DFT results

We ran PBEsol on Pb₃CdSeTe₃ in Cm (remark: doubtful) and found that its hole mass (harmonic mean over directions) is 0.184 m_e.

When half-Heusler YNiBi in F4̄3m (P = 8 GPa) is calculated with LDA (remark: doubtful: the gap is so narrow that the bands may be inverted), the hole mass (harmonic mean over directions) is 0.239 m_e. Experiment gives YNiBi (F-43m) at ambient pressure a hole mass of 0.4 m_e (powder, 300 K, density-of-states mass from Seebeck and Hall data).

We ran r2SCAN on Au2ZnSiS4 in I-4 and found that its hole mass (harmonic mean over directions) is 0.913 m_e.

When PbCdSnS₃ in P3m1 is calculated with r2SCAN, the hole mass (harmonic mean over directions) is 0.460 m_e.

When Pb₂ZnSeS₂ in C2/c is calculated with r2SCAN, the hole mass (harmonic mean over directions) is 0.383 m_e.

We ran mBJ on carbon dioxide in C2 (remark: doubtful) and found that its hole mass (harmonic mean over directions) is 4.600 m_e.

When ordered Ba₂.₅Sr₀.₅Ti₂O₇ in Amm2 is calculated with PBEsol (remark: doubtful), the hole mass (harmonic mean over directions) is 1.355 m_e.

We ran GLLB-SC on ordered Cd₀.₂₅Zn₀.₅Hg₀.₂₅Te in I4̄ and found that its hole mass (harmonic mean over directions) is 0.142 m_e.